Calculated properties

| Crystal | Space group | Case | Method | Result | lab value |
|---|---|---|---|---|---|
| 2H-BaMnO<sub>3</sub> | P6<sub>3</sub>/mmc | - | DFT-r2SCAN | density 5.88 g/cm³; energy above competing phases -30 meV/atom; cohesive energy 5.38 eV/atom | BaMnO3 (β, hexagonal, P63/mmc): density = 6.11 g/cm³ (X-ray density) |
| potassium telluride (K<sub>2</sub>Te<sub>5</sub>) | Cmcm | - | r2SCAN+rVV10 | shear modulus 9 GPa; Young's modulus 23 GPa | - |
| Ba-Ni-Cu compound Ba<sub>2</sub>NiCu | P6<sub>3</sub>/mmc | - | DFT-r2SCAN | net moment 0.00 μB per atom | - |
| Sr2ZnN2 | I4/mmm | - | DFT-PBEsol | calculated smallest direct gap 0.814 eV | - |
| cesium barium iodide (Cs<sub>4</sub>BaI<sub>6</sub>) | Immm | - | r2SCAN+rVV10 | energy of formation -1.84 eV per atom | - |
| potassium copper zinc fluoride (KCuZnF<sub>6</sub>) | F-43m | - | DFT-HSE06 | magnetisation 0.00 T | - |
| indium nitride (InN) | - | +4.5% biaxial strain in the (0001) plane | DFT-PBEsol | elastic constant C44 54.99 GPa; energy relative to the unstrained cell 43.51 meV/atom; mean in-plane stress, positive in tension 9.648 GPa; Poisson's ratio (Hill average) 0.281; longitudinal speed of sound in a polycrystal 5.097 km/s; transverse speed of sound in a polycrystal 2.814 km/s | InN (P63mc): C44 = 55 GPa (film, grazing-incidence inelastic x-ray scattering) |
| RbSbS2 | P-1 | - | DFT-r2SCAN | density-of-states mass of the electrons 3.138 mₑ; electron mass in the lightest direction 0.364 mₑ; electron mass in the heaviest direction 4.037 mₑ; electrons' distance to the next band at their edge 0.22 eV; density-of-states mass of the holes 5.383 mₑ; hole mass in the lightest direction 2.555 mₑ | - |
| HfRh2B2 | Cc | - | DFT-r2SCAN | density 11.47 g/cm³; cohesive energy 6.74 eV/atom; states at Fermi level 0.02 per eV per atom | - |
| RbGdPt4 | F-43m | - | DFT-r2SCAN | density 14.49 g/cm³; cohesive energy 5.20 eV/atom; states at Fermi level 0.67 per eV per atom | - |
| tungsten molybdenum sulfide (W<sub>2</sub>MoS<sub>6</sub>) | Cm | 2D form, 1 layer | PET-OMAD-S+D3(BJ) (machine-learned potential) | cleavage energy 0.90 J/m² | - |
| PbZrO2Se | P4/mmm | at 7.5 GPa | MACE-MPA-0 (machine-learned potential) | lowest optical phonon at the zone centre (negative if imaginary) -177.7 cm⁻¹ | - |